Within SevenNet-l3i5 (machine-learned potential), intermetallic Zr3Co3Zn2Hg (Amm2) (under biaxial strain of -4.5% in the (001) plane) is found to have an average volume per atom of 16 Å3/atom. Within SCAN, 4H-silver is found to have an average volume per atom of 17 Å3/atom. Experimentally, it has a volume of 18.04 Å³/atom (diffraction). Within r²SCAN, GaP2O6F (C2/c) is found to have an average volume per atom of 13 Å3/atom. Within PET-OMat-S (machine-learned potential), intermetallic BaPtZn2Sn (I4mm) is found to have an average volume per atom of 24 Å3/atom. Within revTPSS, intermetallic TiRhCuGa (F-43m) is found to have an average volume per atom of 14 Å3/atom. Within r2SCAN+rVV10, B2PN (Amm2) is found to have an average volume per atom of 12 Å3/atom. Within PBEsol, AlCdSbS (R3m) is found to have an average volume per atom of 27 Å3/atom. intermetallic Hf2Pt3Cu3 (Pmmm) (pressurized to 3 GPa) was studied in PET-OMAD-S (machine-learned potential), where its average volume per atom equals 15 Å3/atom. Within MACE-MPA-0 (machine-learned potential), cadmium selenide (CdSe) (P42/mnm) is found to have an average volume per atom of 32 Å3/atom. In the lab, CdSe (P63mc) shows a volume of 28.05 Å³/atom (diffraction). PtSn4-type Sn4Ir was studied in PBEsol, where its average volume per atom equals 23 Å3/atom. In experiments on Sn4Ir (I41/acd), the volume is 22.66 Å³/atom (diffraction). Within r2SCAN+D3(BJ), double perovskite cesium sodium indium chloride is found to have an average volume per atom of 29 Å3/atom. Within r2SCANh, barium zirconium titanium oxide (Ba4Zr3TiO12) (I4mm) is found to have an average volume per atom of 14 Å3/atom. cobalt silver gold antimonide (Co3AgAu2Sb6) (R-3) was studied in PET-OMat-S (machine-learned potential), where its average volume per atom equals 20 Å3/atom. Within MACE-MPA-0 (a learned potential that was trained on PBE), at its own relaxed structure and not DFT's, ruthenium vanadium germanide (Ru2VGe) (Fm-3m) is found to have an average volume per atom of 14 Å3/atom. palladium chromium oxide (PdCrO4) (C2/c) was studied in r²SCAN, where its average volume per atom equals 15 Å3/atom. Al2Ga3BAs6 (P3m1) (under biaxial strain of +0.8% in the (0001) plane) was studied in PBEsol, where its average volume per atom equals 21 Å3/atom. Within vdW-DF2, bismuth copper oxyselenide (BiCuOSe) (P4/nmm) is found to have an average volume per atom of 20 Å3/atom. intermetallic Sc4CoZn3 (P4/mmm) was studied in r²SCAN, where its average volume per atom equals 18 Å3/atom. Within r2SCAN+rVV10, UHSeI (R3m) is found to have an average volume per atom of 24 Å3/atom. Tl3CrNp2Te6 (C2/m) was studied in r2SCAN+rVV10, where its average volume per atom equals 33 Å3/atom. Ca3Fe2W2O12 (Pm) was studied in r2SCAN+U, where its average volume per atom equals 12 Å3/atom. Within r2SCAN+U, magnesium nickel tantalum oxide (Mg2NiTa2O8) (C2/c) is found to have an average volume per atom of 11 Å3/atom. tantalum diselenide (TaSe2) (R-3m) was studied in rVV10, where its average volume per atom equals 23 Å3/atom. In the lab, TaSe2 (P63/mmc) shows a volume of 21.58 Å³/atom (diffraction). Within SevenNet-0+D3(BJ) (machine-learned potential), lithium mercury thallium telluride (LiHg2TlTe4) (I-42m) is found to have an average volume per atom of 34 Å3/atom.